{"formula": "NdZnAsO", "sg": "P4/nmm", "xc": "HSE", "remark": "4f levels left out", "theoretical bandgap [eV]": 1.64, "measured": "band gap 1.9 eV (optical)"}
{"formula": "MnP-type MoAs", "xc": "r²SCAN", "net spin moment [μB per atom]": 0.00}
{"formula": "CaLaAg", "sg": "I4mm, tetragonal", "xc": "r²SCAN", "mean Bader atomic volume of calcium [Å³]": 18.6, "mean Bader atomic volume of lanthanum [Å³]": 39.1, "mean Bader atomic volume of silver [Å³]": 37.0}
{"formula": "CaTa2O6", "sg": "C2/m, monoclinic", "xc": "HSE", "theoretical bandgap [eV]": 5.73, "measured": "CaTa2O6 (phase not stated): band gap 4.0 eV"}
{"formula": "Bi5Fe2O12", "sg": "C2/m", "xc": "r²SCAN", "largest atom-resolved magnetic moment [μB]": 3.42, "saturation magnetic polarisation Js [T]": 0.00, "magnitude of the spin polarization at the Fermi level [%]": 0.00, "energy change from FM to the most stable non-FM ordering [meV per magnetic atom]": -15}
{"formula": "Cu2ZrSe3", "sg": "C2/m, monoclinic", "xc": "Boltzmann equation in r2SCAN+rVV10", "relative coherence contribution to the lattice thermal conductivity at 300 K (BTE, r2SCAN) [%]": 9.02, "highest-to-lowest directional ratio of lattice thermal conductivity κl at 300 K obtained by solving the BTE with r2SCAN force constants": 1.98, "r2SCAN BTE phonon thermal conductivity κph in the direction of poorest heat conduction at 300 K [W/m-K]": 1.12, "average phonon broadening relative to mode frequency at 300 K from the BTE with the r2SCAN functional [%]": 4.29, "isotropic average of the lattice thermal conductivity tensor at 300 K (Boltzmann transport, r2SCAN meta-GGA) [W/m-K]": 1.72}
{"formula": "Ca2Pd2Zn15", "sg": "R-3m", "xc": "r²SCAN", "magnitude of the Pd quadrupole coupling constant [MHz]": 26.4, "max. NQR freq. (Pd) [MHz]": 7.91}
{"formula": "PbGeP2", "sg": "I-42d, tetragonal", "xc": "r2SCAN-L", "cell volume per atom [Å³ per atom]": 23.9}
{"formula": "Ba4PdCuZn2", "sg": "P-6m2", "xc": "rVV10", "softest optical mode frequency at q = 0 (negative if unstable) [cm⁻¹]": 14.71}
{"formula": "WTeSe/HfS2 van der Waals heterostructure", "xc": "r2SCAN+rVV10 with HSE06 band edges", "remark": "this method failed a lab check: barrier for holes", "valence band step from WTeSe to HfS2 [eV]": -1.42}
{"formula": "Zr5Ta", "sg": "Cm, monoclinic", "xc": "r²SCAN", "Re εr at 633 nm wavelength": -3.3, "imaginary permittivity ε″ at 633 nm": 19}
{"formula": "Cu3MgFe8O16", "sg": "P-4m2, tetragonal", "xc": "r2SCAN+U", "G-modulus [GPa]": 69, "elastic modulus (E) [GPa]": 182}